* MnCoGe [Pnma]: r²SCAN maximum local moment m_max 3.54 μB, magnetisation μ0M 1.20 T, magnitude of the spin polarisation P at the Fermi energy 85 %, energy by which FM order is favored over the best competing order 52 meV per magnetic atom [experiment: ordered moment = 3.54 μB (for Mn, 1.2 K, neutron powder diffraction), saturation moment per atom = 1.387 μB (polycrystal, 5 K, SQUID magnetometry)]
* Co2UN2 [C2/c]: r²SCAN (remark: the magnetic order is undecided) maximum local moment m_max 1.95 μB, magnetisation μ0M 0.62 T, magnitude of the spin polarisation P at the Fermi energy 72 %, energy by which FM order is favored over the best competing order 2 meV per magnetic atom
* SrRuO5 [P-1]: r²SCAN maximum local moment m_max 0.80 μB, magnetisation μ0M 0.00 T, energy by which FM order is favored over the best competing order -9 meV per magnetic atom
* CaCo4(TeO3)4Br2 [C2/c]: r²SCAN+U+rVV10 (remark: the magnetic order is undecided) maximum local moment m_max 2.59 μB, magnetisation μ0M 0.00 T, energy by which FM order is favored over the best competing order -4 meV per magnetic atom
* V5Ru2Pt3 [C2/m]: r²SCAN maximum local moment m_max 0.74 μB, magnetisation μ0M 0.00 T, magnitude of the spin polarisation P at the Fermi energy 0.00 %, energy by which FM order is favored over the best competing order -10 meV per magnetic atom
* A-site-ordered perovskite PrCu3Mn4O12: r²SCAN (remark: 4f moments left out; the magnetic order is undecided) maximum local moment m_max 2.73 μB, magnetisation μ0M 0.60 T, magnitude of the spin polarisation P at the Fermi energy 100 %
* RbSc2Cl6 [C2/m]: r²SCAN maximum local moment m_max 0.32 μB, magnetisation μ0M 0.00 T
* Rb2GdScO4 [Pbcn]: r²SCAN+rVV10 maximum local moment m_max 6.85 μB, magnetisation μ0M 0.00 T, energy by which FM order is favored over the best competing order -2 meV per magnetic atom
* VFeCo4Ga2 [P4/mmm]: r²SCAN maximum local moment m_max 3.09 μB, magnetisation μ0M 0.00 T, magnitude of the spin polarisation P at the Fermi energy 0.00 %, energy by which FM order is favored over the best competing order -14 meV per magnetic atom
* Dy2NiPtO6 [P21/c]: r²SCAN+U (remark: 4f moments left out) maximum local moment m_max 1.66 μB, magnetisation μ0M 0.20 T, energy by which FM order is favored over the best competing order 1 meV per magnetic atom
* Ta2MnFe3 [P63/mmc]: GGA-PBEsol (remark: the magnetic order is undecided) maximum local moment m_max 0.94 μB, magnetisation μ0M 0.00 T, magnitude of the spin polarisation P at the Fermi energy 0.00 %
* SrFe2O5 [Pmc21]: r²SCAN+U maximum local moment m_max 3.38 μB, magnetisation μ0M 0.00 T, magnitude of the spin polarisation P at the Fermi energy 0.00 %, energy by which FM order is favored over the best competing order -15 meV per magnetic atom
* Zn2FeScO5 [P63/mmc]: r²SCAN+U maximum local moment m_max 4.07 μB, magnetisation μ0M 0.00 T, energy by which FM order is favored over the best competing order -20 meV per magnetic atom
* Rb2VO3 [Cmce]: r²SCAN+U maximum local moment m_max 0.65 μB, magnetisation μ0M 0.00 T, energy by which FM order is favored over the best competing order -49 meV per magnetic atom
* Co3Ru [P63/mmc]: r²SCAN maximum local moment m_max 1.94 μB, magnetisation μ0M 1.63 T, magnitude of the spin polarisation P at the Fermi energy 32 %, energy by which FM order is favored over the best competing order 19.3 meV per magnetic atom
* FeSb3C8N8H20F24 [P1]: HSE06+D3 (remark: the magnetic order is undecided) maximum local moment m_max 2.49 μB, magnetisation μ0M 0.05 T
* MgMnTa4O12 [Cmmm]: HSE maximum local moment m_max 4.20 μB, magnetisation μ0M 0.00 T, energy by which FM order is favored over the best competing order -4 meV per magnetic atom
* CuFeO2 [R-3]: HSE (remark: the magnetic order is undecided) maximum local moment m_max 3.80 μB, magnetisation μ0M 0.00 T, energy by which FM order is favored over the best competing order -167 meV per magnetic atom [experiment: CuFeO2 (delafossite, rhombohedral, R-3m): saturation moment per atom = 1.25 μB (powder, in a saturating field, 8 K, pulsed-field magnetization); CuFeO2 (R-3m): ordered moment = 4.4 μB (for Fe, by neutron diffraction)]
* ZnMn4O5 [I4/m]: r²SCAN+U maximum local moment m_max 4.23 μB, magnetisation μ0M 0.00 T, energy by which FM order is favored over the best competing order -64 meV per magnetic atom
* HfCrSn2 [Pmmm]: r²SCAN maximum local moment m_max 3.76 μB, magnetisation μ0M 0.00 T, magnitude of the spin polarisation P at the Fermi energy 0.00 %, energy by which FM order is favored over the best competing order -162 meV per magnetic atom
* Ca2BiMnO6 [Cmc21]: r²SCAN maximum local moment m_max 1.47 μB, magnetisation μ0M 0.16 T, energy by which FM order is favored over the best competing order 1 meV per magnetic atom
* Mn3Po2Te [Pmmn]: r²SCAN+rVV10 maximum local moment m_max 4.22 μB, magnetisation μ0M 0.00 T, energy by which FM order is favored over the best competing order -321 meV per magnetic atom
* CoHf2N2 [I4/mmm]: r²SCAN maximum local moment m_max 1.02 μB, magnetisation μ0M 0.16 T, magnitude of the spin polarisation P at the Fermi energy 80 %, energy by which FM order is favored over the best competing order 18 meV per magnetic atom
* W4CrCo6Si [R-3m]: r²SCAN (remark: the magnetic order is undecided) maximum local moment m_max 0.12 μB, magnetisation μ0M 0.00 T, magnitude of the spin polarisation P at the Fermi energy 1 %, energy by which FM order is favored over the best competing order 0.0 meV per magnetic atom